r2SCAN+rVV10 gives KPt2Te3 [R-3m, rhombohedral] a formation energy of -0.64 eV/atom.
BLYP predicts that SrPd2GaAl [I-4m2, tetragonal] (remark: doubtful: it includes the strain energy of another functional's geometry) has a formation energy of -0.76 eV/atom.
r2SCAN meta-GGA predicts that Th2IrCd [Fm-3m] has a formation energy of -0.31 eV/atom.
Experiment gives Mo5Si3 (I4/mcm) a formation enthalpy of -314.4 kJ/mol (298 K, combustion calorimetry). HSE06 hybrid DFT gives tetragonal pentamolybdenum trisilicide [I4/mcm, tetragonal] a formation energy of -0.41 eV/atom.
r2SCAN meta-GGA gives Cs2GaO2 [Ibam, orthorhombic] a formation energy of -1.48 eV/atom.
In experiments on GeS (Pnma), the formation enthalpy is -69 kJ/mol, or -0.358 eV/atom (298 K). DFT-LDA predicts that orthorhombic germanium monosulfide [Pnma, orthorhombic] has a formation energy of -0.32 eV/atom.
r2SCAN meta-GGA gives La2RhPt3Sn4 [P-4m2, tetragonal] a formation energy of -0.94 eV/atom.
HSEsol gives Cs2RbNbSe4 [P212121, orthorhombic] a formation energy of -1.29 eV/atom.
PET-OMat-S (machine-learned potential) gives CaLiAl [P-62m, hexagonal] (remark: doubtful: it relaxed to a cell whose proportions differ from the given one's by over 8%) a formation energy of -0.06 eV/atom.
DFT (PBEsol) gives Pt9AuAs2Se6 [P1, triclinic] a formation energy of -0.29 eV/atom.
r2SCAN meta-GGA gives V2FeH6 [I4/mmm, tetragonal] a formation energy of -0.13 eV/atom.
r2SCAN meta-GGA predicts that Rh4AuIn3 [P4/mmm] has a formation energy of -0.38 eV/atom.
RPA@r2SCAN predicts that ScLiZnAl [F-43m, cubic] has a formation energy of -0.28 eV/atom.
HSE06 hybrid DFT predicts that CsLaCdS3 [Cmcm, orthorhombic] has a formation energy of -1.62 eV/atom.
HSE06 hybrid DFT predicts that In5GaP3Sb3 [P3m1, trigonal] (remark: doubtful: it includes the strain energy of another functional's geometry) has a formation energy of -0.20 eV/atom.
r2SCAN+rVV10 gives Sc2GeTe4 [C2/m, monoclinic] a formation energy of -1.00 eV/atom.
r2SCAN meta-GGA predicts that Lu2SnTe [I-42d, tetragonal] has a formation energy of -0.56 eV/atom.
r2SCAN meta-GGA predicts that Na3Ru4O12 [R-3, rhombohedral] has a formation energy of -1.27 eV/atom.
RPA@r2SCAN gives TiRhAg2 [I4/mmm, tetragonal] a formation energy of -0.17 eV/atom.
r2SCAN+rVV10 gives HfFe3As4 [P-3m1, trigonal] a formation energy of -0.35 eV/atom.
r2SCAN meta-GGA predicts that Sc2Mg2AuHgZn2 [P-4m2, tetragonal] has a formation energy of -0.48 eV/atom.
r2SCAN+rVV10 predicts that Rb3Y3PuTe8 [R-3m, rhombohedral] has a formation energy of -1.53 eV/atom.
r2SCAN meta-GGA gives Ca2Pd3Au [R-3m, rhombohedral] a formation energy of -0.75 eV/atom.
r2SCAN meta-GGA gives V3C [Immm] a formation energy of -0.23 eV/atom.